DFT results

In experiments on Y2Ru2O7 (Fd-3m), the ordered moment is 1.36 μB (cubic pyrochlore, for Ru, neutron powder diffraction). Within r2SCAN, pyrochlore Y<sub>2</sub>Ru<sub>2</sub>O<sub>7</sub> (remark: the magnetic order is undecided) is found to have a largest atomic moment of 1.18 μB and a magnetisation of 0.00 T.
Within r2SCAN, Co3S4 (Fd-3m) is found to have a largest atomic moment of 2.02 μB, a magnetisation of 0.00 T and a lead of parallel spins over the best other order of -123 meV per magnetic atom.
Within r2SCAN, Nb3Mn6GaGe2 (Immm) is found to have a largest atomic moment of 3.37 μB, a magnetisation of 1.08 T, a size of the spin polarisation at Fermi level of 29 % and a lead of parallel spins over the best other order of 110 meV per magnetic atom.
Within HSEsol, Fr2InCmCl6 (Fm-3m) (remark: the magnetic order is undecided) is found to have a largest atomic moment of 6.67 μB, a magnetisation of 0.22 T and a lead of parallel spins over the best other order of 0.0 meV per magnetic atom.
Ag<sub>8</sub>Al<sub>7</sub>MoO<sub>16</sub> (P-3m1) was studied in r²SCANh (remark: the magnetic order is undecided), where its largest atomic moment equals 1.60 μB and its magnetisation equals 0.00 T.
Within r²SCAN+U, SrZnCo(PO<sub>4</sub>)<sub>2</sub> (P-1) is found to have a largest atomic moment of 2.60 μB, a magnetisation of 0.00 T and a lead of parallel spins over the best other order of -1 meV per magnetic atom.
Fe<sub>2</sub>Al<sub>5</sub> (P4/mmm) was studied in r2SCAN, where its largest atomic moment equals 2.09 μB, its magnetisation equals 0.00 T, its size of the spin polarisation at Fermi level equals 0.00 % and its lead of parallel spins over the best other order equals -25 meV per magnetic atom.
MnFeGa<sub>2</sub> (P4/mmm) was studied in r2SCAN, where its largest atomic moment equals 3.35 μB, its magnetisation equals 0.16 T, its size of the spin polarisation at Fermi level equals 2 % and its lead of parallel spins over the best other order equals -93 meV per magnetic atom.